Within GW (G₀W₀@HSE06), Hf2ZrTiO8 (C2/m, no. 12) is found to have a calculated smallest direct gap of 4.708 eV.

Within r2SCAN+D3(BJ)-ATM, CsRbLi2Zn2O4 (C222, no. 21) (-1% [001] uniaxial strain) is found to have a calculated smallest direct gap of 3.128 eV.

InGaAl2O6 (Cm, no. 8) was studied in DFT-LDA, where its calculated smallest direct gap equals 2.481 eV.

Experimentally, CdTiO3 (Pnma) has a band gap of 2.8 eV (powder, diffuse reflectance). Within DFT-LDA, cadmium titanium oxide (I4/mcm, no. 140) is found to have a calculated smallest direct gap of 1.721 eV.